Computed values

HgCuAuSiS₄ in I4̄, no. 82 by rSCAN (remark: doubtful: it includes the strain energy of another functional's geometry) -> formation energy from the elements -0.39 eV per atom
IrRh2Al3 in P4/mmm by PET-OMAD-S (machine-learned potential) -> lowest ω_opt(Γ) (< 0 if imaginary) 101.0 cm-1
bismuth telluride Bi₂Te₃ in R3m, no. 160 by r²SCAN + spin-orbit coupling (remark: The undoped crystal's own electrons and holes change the coefficient by 10 μV/K or more up to 10¹⁸ per cm³ at 300 K, up to 10²⁰ at 600 K and up to 10²⁰ at 900 K, and the second set's often at heavier doping and lower temperature too. Those values, of which some even have their sign reversed, hang on the gap, and on giving electrons and holes the same relaxation time. r2SCAN usually makes a gap too narrow. HSE06 gives these bands a gap of 0.25 eV) -> intrinsic Seebeck coefficient along the a axis at 300 K -192 μV/K, intrinsic Seebeck coefficient along the a axis at 600 K -118 μV/K, intrinsic Seebeck coefficient along the a axis at 900 K -85 μV/K, intrinsic Seebeck coefficient along the c axis at 300 K 338 μV/K, intrinsic Seebeck coefficient along the c axis at 600 K 307 μV/K, intrinsic Seebeck coefficient along the c axis at 900 K 227 μV/K
PdPtNi₂ intermetallic in P4/mmm, no. 123 by r2SCAN meta-GGA -> atomic volume 13.0 Å^3/atom
Mg4LaAl3 in P4/mmm by PET-MAD-S 1.6 (machine-learned potential) -> Hill-averaged shear modulus GH 26.53 GPa, modulus of elasticity (Hill average) 67.60 GPa, stiffness matrix element C11 78.27 GPa, stiffness matrix element C12 34.38 GPa, stiffness matrix element C13 37.11 GPa, stiffness matrix element C33 75.20 GPa
ordered Mg₀.₅Hg₀.₅S in P3m1, no. 156 by r²SCAN + spin-orbit coupling (remark: The undoped crystal's own electrons and holes change the coefficient by 10 μV/K or more up to 10¹⁸ per cm³ at 900 K, and the second set's often at heavier doping and lower temperature too. Those values hang on the gap, and on giving electrons and holes the same relaxation time. r2SCAN usually makes a gap too narrow. HSE06 gives these bands a gap of 1.72 eV) -> σa/τ (undoped, 600 K) 0.00011 ×10¹⁸ per Ω m s, σa/τ (undoped, 900 K) 0.0075 ×10¹⁸ per Ω m s, ratio of c-axis electrical conductivity to relaxation time at 600 K without doping 7e-05 ×10¹⁸ per Ω m s, ratio of c-axis electrical conductivity to relaxation time at 900 K without doping 0.0049 ×10¹⁸ per Ω m s
SrMgF4 in Cmcm, holes by r²SCAN + spin-orbit coupling (remark: The holes are so heavy that they may hop rather than move in bands, which the calculation assumes) -> thermopower at 600 K for a doping level of 1e+18 cm⁻³ 865 μV/K, thermopower at 600 K for a doping level of 1e+19 cm⁻³ 667 μV/K, thermopower at 600 K for a doping level of 1e+20 cm⁻³ 468 μV/K, thermopower at 600 K for a doping level of 1e+21 cm⁻³ 270 μV/K
lanthanum nickel rhodium carbide La₈NiRh₂C in P2/m, no. 10 by r2SCAN meta-GGA -> interband contribution to ε2 at 0.5 eV 57, interband contribution to ε2 at 0.75 eV 41, interband contribution to ε2 at 1 eV 37, interband contribution to ε2 at 1.25 eV 28, interband contribution to ε2 at 1.5 eV 22, interband contribution to ε2 at 2 eV 16
Ba3CaTe4 in P2/c by r²SCAN + spin-orbit coupling -> spin-splitting energy ΔE (VB) 0.00 meV, coefficient α of the SOC-induced valence-band spin splitting 0.00 eV Å, spin splitting of the conduction band 0.00 meV, conduction-band spin-splitting constant α 0.00 eV Å
nickel indium tin selenide Ni₃InSnSe₂ in R3̄m, no. 166, neutral missing Se atom, 28 atoms per supercell by r²SCAN+SOC -> electronic DOS in a window of about ±0.4 eV centered on the Fermi energy 0.552 states/eV per atom
LiVPtHg intermetallic in F4̄3m, no. 216, constrained to the LiVPtZn lattice by r2SCAN meta-GGA -> K0 264 GPa
strontium magnesium molybdenum oxide Sr₂MgMoO₆ in P2₁/c, no. 14 by r2SCAN meta-GGA -> atomic volume 12.3 Å^3/atom [measured: Sr2MgMoO6 (P-1): volume = 12.27 Å³/atom (diffraction)]
Sr₃O₆P in Cmc2₁, no. 36 by r2SCAN meta-GGA -> net spin moment 0.00 μB/atom
alpha-CsSO2F in Pnma by r2SCAN meta-GGA -> average net Bader charge per Cs atom 0.92 e, average net Bader charge per S atom 2.53 e, average net Bader charge per O atom -1.39 e, average net Bader charge per F atom -0.68 e
BaVTeO6 in P-31c by r2SCAN meta-GGA -> average spin moment per V atom including induced moments 1 Bohr magnetons
Ta₄VFe₃ intermetallic in Pmmm, no. 47 by r2SCAN meta-GGA -> atomic volume 14.6 Å^3/atom